compound, symmetry, case, functional, remark, result, experiment
SmCu4Ag, "F-43m, no. 216", "(100) surface plane, terminated by a half-occupied layer of Cu, with Ag beneath and, on the other side, terminated by a half-occupied layer of Cu, with Sm beneath", r2SCAN, -, mean E_surf 1.46 J/m^2; mean tensile surface stress τ (in-plane average) 1.2 N/m, -
FrRb3Na2Bi2, "P3m1, no. 156", -, r²SCAN+rVV10, -, average Bader volume of Fr 51.1 Å³; average Bader volume of Rb 34.5 Å³; average Bader volume of Na 15.0 Å³; average Bader volume of Bi 81.9 Å³, -
Cu6GaSn, "P-6m2, no. 187", -, r2SCAN, -, volume-specific absorption cross-section σ_abs/V of a small sphere in H₂O (400–700 nm) 21 μm²/μm³; volume-specific absorption cross-section σ_abs/V of a small sphere in H₂O (700–1350 nm) 1.9 μm²/μm³, -
BaSeO3, R3m, -, r2SCAN, without LO-TO splitting, top zone-centre optical mode 752 cm^-1, -
PbGe2Se2Te, "P3m1, no. 156", -, rMS-RPBEl, -, calculated smallest valence-to-conduction band gap at the same k-point 0.492 eV, -
MnP4O11, "P21/c, no. 14", -, r²SCAN+U shifted to the HSE06 gap, -, n∞ 1.56; high-frequency dielectric constant 2.43; refractive index n (λ = 589 nm) 1.57; Δn (long-wavelength limit) 0.036; double refraction for 589 nm light 0.037; Abbe no. 73, -
zinc-blende SiGe, "F-43m, no. 216", uniaxially strained by -2.4% along [001], r2SCAN, -, E_strain 4.635 meV per atom; tension-positive uniaxial stress -2.852 GPa, -
amorphous Ta-La-Si-Ti-O (cation ratio Ta:La:Si:Ti = 53:21:18:8), -, -, r²SCAN+rVV10, a learned potential made the glass, electronic dielectric constant 3.94; static relative permittivity 18.8, -
Nb3Cr2Ru, "P4/mmm, no. 123", ruthenium-99 Mössbauer spectra, r2SCAN, -, Ru Mössbauer isomer shift with respect to ruthenium metal 0.05 mm/s; signed quadrupole coupling constant (QCC) of Ru -0.18 mm/s; EFG Vzz (Ru) -2.29 ×10²¹ V/m²; asymmetry parameter η of the Ru EFG tensor 0.00, -
La2InGe2, "P4/mbm, no. 127", (210) surface plane, r2SCAN, -, surface energy γ 0.82 J/m^2, -
Cs4RbKBi2, "P-6m2, no. 187", -, HSE06, -, calculated band gap Eg 0.40 eV, -
SrI2, "R-3m, no. 166", "2D sheet, 2 ML", r²SCAN+D4, -, surface EA 2.55 eV, -
X1-Nd2SiO5, -, -, HSE06, -, high-frequency dielectric constant 3.43; RI 1.85; n_max − n_min 0.050; below-bandgap Fresnel reflectance 0.089; αel 11.8 Å³ per formula unit, -
PbO2, "Pnma, no. 62", -, HSE06, -, calculated min. direct gap 0.66 eV; calculated band gap in the presence of spin-orbit coupling 0.49 eV; calculated spin-orbit-corrected direct band-gap energy 0.69 eV, "PbO2 (β, P42/mnm): optical gap = 1.7 eV"
MgB2C2, "Cmce, no. 64", -, r²SCAN shifted to the HSE06 gap, -, calculated onset–gap separation (E_onset − E_gap) 0.32 eV; direct absorption onset at α = 10 μm⁻¹ 2.37 eV; direct-transition absorption coefficient α(589 nm) 0.031 per μm; photovoltaic efficiency limit of a 0.5 μm film from direct optical transitions 15.5 %, -
lisiguangite (BiCuPtS3), -, "Pb_Bi center, at the chemical potential limit most favorable to the defect", r²SCAN with HSE06 band edges, -, energy of defect formation with the Fermi level at the gap centre 0.08 eV, -
Fe2Al5Ge3, "P3m1, no. 156", -, r2SCAN, the magnetic order is undecided, net magnetization 0.12 μB per atom, -
Cs2LiIn3F12, "R-3m, no. 166", -, r2SCAN, -, E_hull 27 meV per atom; E_coh 4.07 eV/atom; ρ_calc 4.40 g/cm³, -
4H-SiC, -, As_Si–P_C pair, HSE06, As_Si–P_C(+2) can rearrange into a lower defect, metastable double donor level (1+/2+) above Ev 2.57 eV; metastable double donor level (1+/2+) below Ec 0.57 eV, -
Ag5VS4F2, "Amm2, no. 38", -, r2SCAN, -, number of 2p electrons per fluorine atom in filled states 5.7; barycentre of the filled part of the F 2p band referenced to the valence band edge Ev -4.23 eV, -
Sr2AlRuO6, Fm-3m, -, r2SCAN, -, paramagnetic Curie–Weiss temperature -444 K, -
Hf3Pd2Cu, "P4/mmm, no. 123", -, r2SCAN, -, "unscreened plasma frequency 4.53 eV; rms electron group velocity at EF 3.96 ×10⁵ m/s; λ × ρ0 10.5 ×10⁻¹⁶ Ω m²; ωp,min 3.77 eV; maximum plasma frequency 4.86 eV; resistivity scaling figure of merit ρλ for the best axis 9.27 ×10⁻¹⁶ Ω m²", -
Zr2C, "R-3m, no. 166", -, PET-OMAD-S (machine-learned potential), -, volume 16.9 Å³/atom, -
ScMg2Ir, "Cmcm, no. 63", -, r2SCAN, -, formation enthalpy -0.49 eV/atom, -
chalcopyrite GaAlN2, -, "Mg_Al center, at the chemical potential limit most favorable to the defect", r²SCAN with HSE06 band edges, further charges may be stable, formation energy in the 0 charge state with the Fermi level at the valence band maximum 2.31 eV; formation energy in the -1 charge state with the Fermi level at the valence band maximum 3.15 eV, -
m-ZrO2, -, Nb_Zr–V_Zr pair, HSE06, the host may rearrange around Nb_Zr–v_Zr(+1); the host may rearrange around v_Zr(0); v_Zr can rearrange into a lower defect, binding energy Eb (energy released on pairing) for (Nb_Zr–V_Zr)¹⁺ from Nb_Zr¹⁺ + V_Zr⁰ 0.21 eV, -
Y2O2Te, "Fddd, no. 70", -, r2SCAN, -, square root of the per-axis mean-square displacement (MSD) of Y at 0 K 0.038 Å; square root of the per-axis mean-square displacement (MSD) of O at 0 K 0.055 Å; square root of the per-axis mean-square displacement (MSD) of Te at 0 K 0.038 Å, -
Pb3Sn2SeTe4, "Imm2, no. 44", "(010) surface plane, 12.6 Å thick layer", LDA, -, surface EA 3.84 eV, -
CdSiAsP, I212121, "O on P's site, in the growth that favours it most", r²SCAN with HSE06 band edges, further charges may be stable, formation energy in the +1 charge state with the Fermi level at the valence band maximum 1.10 eV; formation energy in the 0 charge state with the Fermi level at the valence band maximum 2.54 eV; formation energy in the -1 charge state with the Fermi level at the valence band maximum 3.81 eV, -
γ-Mg2SiO4, -, -, r2SCAN, -, shear modulus 129 GPa; Young's modulus of elasticity 316 GPa; Poisson ratio (ν) 0.23; ρ_calc 3.57 g/cm³; B 191 GPa; universal elastic anisotropy index 0.05, "shear modulus = 120 GPa (ultrasonics), density = 3.559 g/cm³ (γ, ringwoodite, spinel, 298 K), bulk modulus = 184 GPa (single crystal, single-crystal X-ray compression); Mg2SiO4 (Pnma): Young's modulus = 198 GPa (296 K, from the bulk modulus and Poisson's ratio measured by Chung); Mg2SiO4 (orthorhombic, Pnma): Poisson's ratio = 0.239 (polycrystal, 293 K)"
Nb2Rh4Zn3, "C2/m, no. 12", -, r2SCAN, -, shear modulus 66.6 GPa; Young's modulus of elasticity 180 GPa; Poisson ratio (ν) 0.35; ρ_calc 10.1 g/cm³; B 201 GPa; universal elastic anisotropy index 1.4, -
half-Heusler URhSb, -, -, PBEsol, -, single-crystal elastic constant C12 96.52 GPa; single-crystal elastic constant C44 31.78 GPa; highest spin moment of any atom 1.828 μ_B; polycrystalline Poisson's ratio ν (Hill average) 0.364; longitudinal sound velocity vl (polycrystalline) 4.058 km/s; polycrystalline transverse sound velocity 1.875 km/s, -